PBEsol predicts that Cd4MgSe2Te3 (No. 44) has a mean atomic volume of 31.5 Å³/atom. HSE06+SOC gives electron carriers in CaSn2O4 (No. 74) a Seebeck coefficient (1e+18 cm⁻³ doping, 900 K) of -662 μV K⁻¹, a Seebeck coefficient (1e+19 cm⁻³ doping, 900 K) of -465 μV K⁻¹, a Seebeck coefficient (1e+20 cm⁻³ doping, 900 K) of -277 μV K⁻¹ and a Seebeck coefficient (1e+21 cm⁻³ doping, 900 K) of -111 μV K⁻¹. r2SCAN predicts that geversite (PtSb2) (under biaxial strain of -0.75% in the (001) plane) (remark: without LO-TO splitting) has a highest-frequency Γ mode without LO–TO splitting of 204 1/cm. As measured, unstrained PtSb2 (Pa-3) has a highest zone-centre phonon of 202 cm⁻¹ (single crystal, 295 K, far-infrared reflectivity). r2SCAN+rVV10 gives Ba2CuHfSe5 (No. 36) a Drude plasma energy ħΩ_p of 1.52 eV, a vF,rms of 2.35 ×10⁵ m/s, a ρλ of 52.4 ×10⁻¹⁶ Ω m², a ħω_p,min of 0.59 eV, a largest principal plasma frequency of 2.22 eV and a resistivity scaling figure of merit ρλ for the best axis of 26.1 ×10⁻¹⁶ Ω m². r2SCAN+rVV10 predicts that BP(100) [F-43m]/CdTe(100) [F-43m], coincidence cell 2 has a separation work of 1.66 J m⁻², a shortest interatomic distance across the interface of 2.24 angstrom and an interface dipole potential step ΔV of 0.542 eV. r2SCAN+SOC gives CuCd2GaS4 (Cm) (remark: The undoped crystal's own electrons and holes change the coefficient by 10 μV/K or more up to 10¹⁸ per cm³ at 300 K, up to 10¹⁹ at 600 K and up to 10²⁰ at 900 K, and the second set's often at heavier doping and lower temperature too. Those values, of which some even have their sign reversed, hang on the gap, and on giving electrons and holes the same relaxation time. r2SCAN usually makes a gap too narrow. HSE06 gives these bands a gap of 1.13 eV) an undoped electrical conductivity over relaxation time at 300 K of 0.012 ×10¹⁸ per Ω m s, an undoped electrical conductivity over relaxation time at 600 K of 0.40 ×10¹⁸ per Ω m s and an undoped electrical conductivity over relaxation time at 900 K of 1.5 ×10¹⁸ per Ω m s. r2SCAN predicts that Bi2(SeO3)2(SeO4) (No. 15) has a modulus of rigidity of 22.1 GPa, an elastic modulus (E) of 54.8 GPa, a Poisson's ratio of 0.24, a crystal density of 6.00 g cm⁻³, a bulk modulus (K) of 33.4 GPa and a universal elastic anisotropy index of 1.6. r2SCAN predicts that AgAuSn6 (No. 148) has a calculated VBM–CBM gap of 0.00 eV. r2SCAN gives CrCoGe (No. 194) a magnetization M of 0.00 μB per atom. r2SCAN+rVV10 predicts that Tl5Nb2S4Cl9 (No. 71) (remark: has imaginary modes; without LO-TO splitting) has a highest-frequency Γ mode without LO–TO splitting of 595 1/cm. PBE0 gives CsRb2MgBr5 (No. 71) a calculated smallest valence-to-conduction band gap at the same k-point of 5.698 eV. HSE06+D3 gives HfS2Br2 (No. 12) (under biaxial strain of +1.5% in the (001) plane) a mean atomic volume of 27.3 Å³/atom.